{"formula": "tetragonal GeS2", "sg": "P42/nmc", "case": "freestanding sheet, 1 layer", "xc": "PBE+D3", "cleavage energy Ecl [J/m2]": 0.26}
{"formula": "tetragonal LiBGeSe4", "sg": "I-4", "xc": "GGA-PBEsol", "elastic constant C33 [GPa]": 49.37, "elastic constant C44 [GPa]": 26.47, "Poisson's ratio (Voigt–Reuss–Hill average)": 0.288, "longitudinal sound speed in the polycrystalline material [km/s]": 3.653, "transverse sound velocity vt of the polycrystalline aggregate [km/s]": 1.992, "θD from the mean sound velocity [K]": 235.6}
{"formula": "cubic PaPt3", "sg": "Pm-3m", "xc": "GGA-PBE", "atomic volume [Å^3/atom]": 18.4}
{"formula": "rhombohedral Zn2P2Se6", "sg": "R-3", "xc": "a calculation of effective masses (r2SCAN on HSE06+D3's structure, without spin-orbit coupling)", "effective electron mass mn* in the direction of largest mass [m0]": 0.81, "energy separation to the next conduction band at the CBM [eV]": 0.81, "m*_DOS,h [m0]": 3.31, "separation ΔE between the top valence band and the next lower band at the hole band edge [eV]": 0.62, "minimum VB1–VB2 splitting over states near the VBM [eV]": 0.35}
{"formula": "tetragonal TlAuI2", "sg": "I4/mcm", "xc": "HSE06", "net spin moment [μB per atom]": 0.00}
{"formula": "orthorhombic Th2BeAl2Si", "sg": "Imm2", "xc": "r²SCAN", "net spin moment [μB per atom]": 0.00}
{"formula": "orthorhombic MgPtGe", "sg": "Pnma", "case": "wavelength: 633, thickness: 10", "xc": "GGA-PBEsol", "yellowness (b*)": 20, "C*ab": 20, "solar absorptance of a flat surface [%]": 30, "T_vis (daylight, 10 nm thick film) [%]": 40, "hyperbolic bandwidth [eV]": 0.00, "polarization-dependent reflectance difference (633 nm) [points]": 10}
{"formula": "trigonal V2WCN2", "sg": "P3m1", "xc": "PET-MAD-S 1.6 (machine-learned potential)", "atomic volume [Å^3/atom]": 9.3}
{"formula": "tetragonal KLiZnS2", "sg": "I-4m2", "xc": "evGW0 from r2SCAN", "evGW0 direct band gap [eV]": 4.68}
{"formula": "tetragonal BaPd2P4", "sg": "I4/mmm", "xc": "r²SCAN", "atomic volume [Å^3/atom]": 19.9}
{"formula": "orthorhombic KNbO3", "xc": "GGA-PBE", "cell length a [Å]": 3.984, "b-axis length [Å]": 5.785, "lattice parameter c [Å]": 5.820, "experimental value": "a = 4.007 Å (perovskite, on the paper's own axes)"}
{"formula": "trigonal GeSi3", "sg": "P3m1", "case": "-0.8% biaxial strain in the (0001) plane", "xc": "r²SCAN", "direction-averaged hole mass mh (harmonic mean) [m0]": 0.219, "energy relative to the unstrained structure [meV atom⁻¹]": 2.010, "mean in-plane normal stress in the tension-positive convention [GPa]": -1.912}
{"formula": "Li2HgCd", "sg": "Fm-3m", "xc": "r²SCAN", "D_calc [g/cm^3]": 7.68, "ΔE vs. competing phases [meV atom⁻¹]": 9, "cohesive energy Ec [eV atom⁻¹]": 1.48, "DOS(EF) [per eV per atom]": 0.29}
{"formula": "rutile-type IrO2", "case": "-1.5% biaxial strain in the (100) plane", "xc": "GGA-PBEsol", "atomic volume [Å^3/atom]": 10.4, "experimental value": "unstrained IrO2 (P42/mnm): volume 10.68 Å³/atom (diffraction)"}
{"formula": "AcNiSi3", "sg": "I4mm", "xc": "GGA-PBEsol", "square-wire resistivity ρ (w = 8 nm, T = 300 K) [μΩ·cm]": 21.6}
{"formula": "monoclinic LiSbSe2", "sg": "Cm", "xc": "r²SCAN", "E_form [eV atom⁻¹]": -0.71}